DFT results

crystal, symmetry, system, functional, result, experimental value
lanthanum ruthenium silicide LaRuSi, P4/nmm, "neutral lanthanum vacancy (V_La), La-rich conditions", DFT-r2SCAN, unrelaxed formation energy E_f 3.06 eV; net moment change 0.0 Bohr magnetons, -
manganese gallium sulfide Mn2Ga2S5, P-3m1, -, GW (G0W0 from r2SCAN), theoretical band gap 1.59 eV, "band gap = 1.58 eV (powder, diffuse reflectance)"
ScYPt2 intermetallic, Amm2, -, DFT-r2SCAN, electron-phonon resistivity at 300 K 21.8 μΩ·cm, -
Pd2Pt2In intermetallic, C2/c, -, DFT-r2SCAN, theoretical band gap 0.00 eV, -
Ba2Y3Si2O8F5, Pba2, -, DFT-r2SCAN, stiffness coefficient c11 171 GPa; stiffness coefficient c12 74.2 GPa; stiffness coefficient c13 65.9 GPa; stiffness coefficient c22 190 GPa; stiffness coefficient c23 72.6 GPa; stiffness coefficient c33 116 GPa, -
W2Ru3Ga, P4/mmm, -, DFT-r2SCAN, nearest-neighbour Ru–Ga distance 2.60 Å; nearest-neighbour W–Ru distance 2.67 Å, -
silver palladium telluride Ag5PdTe6, C2/m, -, r2SCAN+rVV10, Te 5p orbital occupancy per atom 4.5; occupied Te 5p band center relative to the Fermi level -3.02 eV, -
Ag (111)/Nb-ended aluminium diboride-structured NbB2 (0001) stack, -, -, r2SCAN+rVV10, reversible work per unit area to separate the interface into two free surfaces 3.12 J/m2; adhesion work (no more than twice the surface energy of the metal) 2.48 J/m2; contact angle 0 degrees; interface spacing 2.50 Å, -